crystal & symmetry & case & measured & method & remark & result \\
\hline
ScAlN2 & I41/amd & - & - & HSEsol & - & calculated smallest direct gap 2.09 eV; theoretical density 4.26 g/cm^3; ΔE vs. competing phases 192 meV/atom \\
Al3RbP6O20 & C2221 & - & - & r²SCAN & - & formation energy from the elements -2.68 eV per atom \\
K2CuC2O6 & Fdd2 & - & - & r²SCAN & - & maximum local magnetic moment 0.66 Bohr magnetons; μ0M 0.08 T; energy advantage of parallel spin alignment over the best alternative arrangement 1 meV per magnetic atom \\
MnTi3N & Pm-3m & - & - & GGA-PBE & - & magnetic moment 0.47 μ_B/atom \\
CaCu5-type Co5Gd & - & - & density 8.8 g/cm³ (CaCu5 type) & r²SCAN & - & theoretical density 9.02 g/cm^3; ΔE vs. competing phases 7 meV/atom; atomisation energy per atom 4.67 eV per atom; N(EF) 1.20 per eV per atom \\
PbPd2Mg9 & P4/mmm & - & - & r²SCAN, from the optical spectrum & - & ħω_p (Drude) 5.75 eV \\
potassium hexabromotellurate(IV) & P21/c & - & - & GGA-PBE & - & theoretical density 3.37 g/cm^3; ΔE vs. competing phases -43 meV/atom; atomisation energy per atom 2.43 eV per atom \\
AlB2-type niobium diboride & P6/mmm & - & - & r²SCAN+rVV10 & - & V/N 9.2 Å³ per atom \\
Sb5Te4 & C2/m & - & - & r²SCAN & - & flat-surface solar absorptance 38 %; −ε′/ε″ (633 nm) 0.00; spectral reflectance at 633 nm 60 %; T_vis (daylight, 10 nm thick film) 12 %; polarization contrast in reflectance at 633 nm 18 points; principal plasma energy ratio ħω_p,mid/ħω_p,max 0.34 \\
KCoFeS2 & C222 & - & - & r²SCAN & - & V/N 18.8 Å³ per atom \\
Pd3Na8As & R-3m & - & - & r²SCAN & - & formation energy from the elements -0.20 eV per atom \\
Ni3In & Pm-3m & double counting: fixed, kelvin: 600 & - & PBEsol+DMFT at 600 K with a fixed double counting & - & minimum of the magnetic-ion character at the VBM and at the CBM (DMFT, 0 if gapless or if the gap is set by a wide band) 0.0 % \\
Ti3NbO8 & P63mc & - & - & LAK & doubtful & D(E) averaged from about 0.4 eV below to about 0.4 eV above EF 0.320 states/eV per atom \\
CaLa4H14 & I4/m & - & - & r²SCAN & - & theoretical density 4.78 g/cm^3; ΔE vs. competing phases -8 meV/atom; atomisation energy per atom 3.35 eV per atom \\
K2Rb2CsF5 & Immm & - & - & r²SCAN+rVV10 & - & static dielectric constant κ 7.3 \\
VOF & Pnma & - & VOF (rutile, P42/mnm): density 4.41 g/cm³ (X-ray density, X-ray cell) & r²SCAN+U & - & theoretical density 3.97 g/cm^3; ΔE vs. competing phases 23 meV/atom \\
Zn3Y2Si & P3m1 & - & - & phonons alone in PBEsol, at 300 K & - & electron mean free path at room temperature 6.3 nm \\
fluorite-type vanadium dihydride & - & - & volume 6.49 Å³/atom (diffraction) & GGA-PBE & - & V/N 6.2 Å³ per atom \\
IrThBr & P4/nmm & - & - & r²SCAN+rVV10 & - & theoretical density 11.19 g/cm^3; ΔE vs. competing phases 113 meV/atom; atomisation energy per atom 6.42 eV per atom; N(EF) 0.45 per eV per atom \\
YbSiH6 & C2/c & - & - & GGA-PBE & - & theoretical density 5.10 g/cm^3; ΔE vs. competing phases 82 meV/atom; atomisation energy per atom 2.63 eV per atom; N(EF) 0.03 per eV per atom \\
RhPdO2 & R-3m & - & - & r²SCAN+rVV10 & - & magnetic moment 0.00 μ_B/atom \\
ScInN2 & P3m1 & -2% biaxial strain in the (0001) plane & - & LDA & - & V/N 14.3 Å³ per atom \\
AlSiS4 & C2/m & - & - & GGA-PBEsol & - & thermal pressure coefficient at room temperature (PBEsol) 0.67 MPa/K \\
P8O17 & P1 & - & - & r²SCAN+D4 & - & theoretical density 2.40 g/cm^3; ΔE vs. competing phases 84 meV/atom \\